| Compound | Symmetry | Case | Theory | Remark | Result | measured |
|---|---|---|---|---|---|---|
| ZrO2 (zirconium dioxide) | - | interstitial Cl diffusion, monoclinic, q = +1 | DFT-HSE06 | The r2SCAN search in 96 sites also met a path whose top is at only about 1.2 eV; this method missed its lab check | migration energy within the (1 0 0) plane 1.73 eV | - |
| LiAuSe | Fddd | - | r2SCAN shifted to the HSE06 gap | - | n_∞ 2.56; high-frequency dielectric constant 6.54; refractive index at 589 nm 2.77; long-wavelength Δn 0.030; optical anisotropy Δn (589 nm) 0.055; absorption threshold for vertical transitions at α = 1 μm⁻¹ 2.75 eV | - |
| PtIrSi | P4/nmm | - | MACE-MPA-0 (machine-learned potential) | - | elastic stiffness coefficient c11 296.0 GPa; elastic stiffness coefficient c12 175.1 GPa; elastic stiffness coefficient c13 179.7 GPa; elastic stiffness coefficient c33 342.1 GPa; elastic stiffness coefficient c44 -22.01 GPa | - |
| Y2Ni4IrAs3 | P-4m2 | - | DFT-r2SCAN | - | density of states at the Fermi energy 0.77 per eV per atom | - |
| BaPd3Ga | Cm | - | DFT-r2SCAN | - | E_form -0.60 eV/atom | - |
| NbV2Pt8 | C2/m | - | DFT-r2SCAN | - | density of states at the Fermi energy 0.79 per eV per atom | - |
| Ca2Pt2Zn | C2/c | - | DFT-r2SCAN | - | real part ε_1 of the complex permittivity for 633 nm light -0.05; ε″(633 nm) 13 | - |
| ZrTiO4 (zirconium titanate) | C2/c | - | DFT-HSE06 | - | calculated direct band gap 4.85 eV; bandgap calculated with spin–orbit coupling (SOC) 4.74 eV | ZrTiO4 (alloy, Pbcn): band gap = 3.65 eV (diffuse reflectance at room temperature) |
| OsSn2 | I4/mcm | uniaxial strain ∥ [100]: -3% | OFR2 | - | mean density of states in a window of roughly ±0.2 eV centred on E_F 0.661 states/eV per atom | - |
| Y2AgGe2 | C2/m | - | DFT-r2SCAN | - | mean net atomic charge of Y from Bader analysis 1.57 e; mean net atomic charge of Ag from Bader analysis -0.60 e; mean net atomic charge of Ge from Bader analysis -1.27 e | - |
| CaWO4(101) (I41/a) with a MgSb2O6(001) (P42/mnm) overlayer | - | - | r2SCAN+rVV10 with HSE06 band edges | - | valence band step from the substrate to the film 0.257 eV; conduction band step from the substrate to the film -2.05 eV | - |
| PtPd2Al | Fmmm | -2% uniaxial strain along [100] | r2SCAN-L | - | mean density of states in a window of roughly ±0.2 eV centred on E_F 0.575 states/eV per atom | - |
| BaCu8Mg2V6O26 | Pm | - | DFT-r2SCAN | - | effective mass of holes in the b direction 1.5 mₑ; effective mass of holes in the a direction 4.1 mₑ; effective hole mass along the ab-plane normal 29 mₑ | - |
| Ti5Te4 | I4/m | - | DFT-r2SCAN | - | a 10.20 Å; c 3.757 Å; density 6.374 g/cc; mean nearest-neighbor separation 2.797 Å; shortest center-to-vertex distance in the Te coordination polyhedron 2.784 Å; longest Te bond length in the first coordination shell 2.901 Å | a = 10.164, c = 3.772 Å (tetragonal) |
| ScAuAl2 | Cmcm | - | Eliashberg theory (on r2SCAN's linear response, with PBEsol's spin-orbit correction) | - | γ (r2SCAN, with SOC correction if any) 3.69 mJ/(mol K²); anisotropic Eliashberg T_c (r2SCAN, with any spin-orbit correction) 0.0 K; electron-phonon coupling constant λ 0.269; r2SCAN-based isotropic Migdal–Eliashberg critical temperature corrected for spin-orbit interaction where applicable 0.0 K; λ_ep⟨(ħω)²⟩ in r²SCAN, including any correction for spin–orbit coupling 149 meV²; Allen–Dynes logarithmic average frequency 17.5 meV | - |
| Ba8As5F | I-4 | - | r2SCAN+rVV10 shifted to the HSE06 gap | - | calculated blueshift of the absorption onset from the bandgap 0.10 eV; absorption threshold for vertical transitions at α = 10 μm⁻¹ 2.23 eV; α at 589 nm (direct transitions only) 7.5 per μm; ideal PCE at 0.5 μm absorber thickness (direct transitions only) 28.7 % | - |
| CsAgCo2Cl6 | C2/c | - | r2SCAN+U+rVV10 | - | energy above the convex hull 60 meV per atom; density 3.49 g/cc | - |
| La2NiGa | P21/m | - | DFT-r2SCAN | - | C11 92.5 GPa; C12 38.9 GPa; C13 50.2 GPa; C22 101 GPa; C23 33.7 GPa; C33 81.7 GPa | - |
| Sc4Au3Cd | R-3m | at 3 GPa | DFT-r2SCAN | - | V/N 19.4 Å^3/atom | - |
| Pmmn Ag3Sn(100) on Pbcn CaNb2O6(100) | - | - | r2SCAN+rVV10 with HSE06 band edges | this method failed a lab check: a barrier's change between two metals on one substrate | n-type Schottky barrier height 2.01 eV; p-type Schottky barrier height 3.27 eV | - |
| FePt6Cu | Fm-3m | - | DFT-r2SCAN | - | minimum Fe–Pt interatomic distance 2.74 Å; minimum Pt–Cu interatomic distance 2.74 Å | - |
| BaSrW2O8 | I-4 | - | DFT-HSE06 | - | calculated bandgap energy 6.14 eV | - |
| Y3MgCu3 | Cmcm | - | DFT-r2SCAN | - | Cu–Cu nearest-neighbor distance 2.46 Å; minimum Mg–Cu interatomic distance 2.78 Å; minimum Y–Cu interatomic distance 2.90 Å | - |
| Sr3ScAs3 | Pnma | - | r2SCAN+rVV10 shifted to the HSE06 gap | - | n_∞ 2.78; high-frequency dielectric constant 7.70; refractive index at 589 nm 3.53; long-wavelength Δn 0.079; optical anisotropy Δn (589 nm) 0.230; absorption threshold for vertical transitions at α = 1 μm⁻¹ 2.02 eV | - |
| Mg2Am3Sb3O14 | R-3m | - | r2SCAN shifted to the HSE06 gap | - | calculated blueshift of the absorption onset from the bandgap 0.05 eV; absorption threshold for vertical transitions at α = 10 μm⁻¹ 2.51 eV; α at 589 nm (direct transitions only) 0.00 per μm; ideal PCE at 0.5 μm absorber thickness (direct transitions only) 13.8 % | - |
| CoPdZn6 | P4/mmm | - | DFT-r2SCAN | - | C11 173 GPa; C12 83.0 GPa; C13 119 GPa; C33 151 GPa; C44 83.7 GPa; C66 57.4 GPa | - |
| TiW2 | P-3m1 | - | DFT-r2SCAN | - | plasma energy 5.24 eV; root-mean-square Fermi velocity 4.66 ×10⁵ m/s; figure of merit ρ_0λ 9.39 ×10⁻¹⁶ Ω m²; minimum plasma frequency 5.20 eV; ħω_p (max) 5.34 eV; product of bulk resistivity and mean free path (ρ_0λ) along the optimal axis 8.58 ×10⁻¹⁶ Ω m² | - |
| HfO2 | Pca21 | Hf vacancy | DFT-HSE06 | v_Hf(-4) may not be converged; v_Hf can rearrange into a lower defect; shallow levels aren't counted | lowest stable charge state -4 e | - |
| ZnInNS | Pmn21 | - | r2SCAN+rVV10 | - | magnetic moment 0.00 Bohr magnetons per atom | - |
| Nb6WAl | Amm2 | - | DFT-r2SCAN | - | R at λ = 450 nm 54 %; R at λ = 550 nm 63 %; R at λ = 633 nm 66 %; R at λ = 650 nm 67 % | - |
| NiPt | P-6m2 | - | DFT-r2SCAN | - | R at λ = 450 nm 64 %; R at λ = 550 nm 70 %; R at λ = 633 nm 74 %; R at λ = 650 nm 74 % | - |
| titanium aluminum carbide 312 MAX phase | - | Co in dilute solid solution | DFT-r2SCAN | it replaces Al | ΔH_sol at saturation 1.76 eV; volume difference relative to the pure host -2.4 Å³ per solute atom; magnetic moment m of the solute 1.9 Bohr magnetons | - |